Computed values

Crystal  Symmetry  Method  Remark  E_form [eV atom⁻¹]  expt.
Co1 Mo2 Ni1  P4/mmm, No. 123  MACE-MPA-0 (machine-learned potential)  -  0.04  -
Bi1 Ca6 In5  Cmmm, No. 65  r²SCAN  -  -0.63  -
Cu2 S3 Sn1  Cc, No. 9  r²SCAN+D4  -  -0.42  formation enthalpy -264 kJ/mol (from its formation enthalpy from sulphides)
As2 Se3 Si3  P-1, No. 2  r²SCAN+rVV10  -  -0.30  -
Co1 Ru1 Sn1 Ta1  F-43m, No. 216  r²SCAN  -  -0.27  -
Ag1 As1 In2 Se2  I-4m2, No. 119  HSE  -  -0.49  -
TiAg  P4/mmm  rev-vdW-DF2  -  0.07  TiAg (P4/nmm): formation enthalpy -3.199 kJ/mol (powder, direct synthesis calorimetry)
perovskite CaMoO3  -  GGA-PBEsol  -  -2.46  formation enthalpy -296 kcal/mol (298 K)
cubic Laves phase YRh2  -  LAK  -  -0.72  formation enthalpy -196 kJ/mol (by direct-synthesis calorimetry)
Na2PbBr4  Cmmm  MS1  -  -1.40  -
Ca3 Mn2 O8  R-3m, No. 166  r²SCAN+U  -  -2.38  -
S7 Se1 Sn2 Ti2  P3m1, No. 156  vdW-DF3-opt2  doubtful: it includes the strain energy of another functional's geometry  -0.93  -
N3 Sc2 Ti1  P-3m1, No. 164  rMS-RPBEl  -  -1.75  -
Mg1 Sn1 Sr1  P-62m, No. 189  r²SCAN  -  -0.64  -
SiTe2  P-3m1  vdW-DF-cx  -  0.03  -
O4 V1 W1  I41md, No. 109  r²SCAN  -  -2.37  -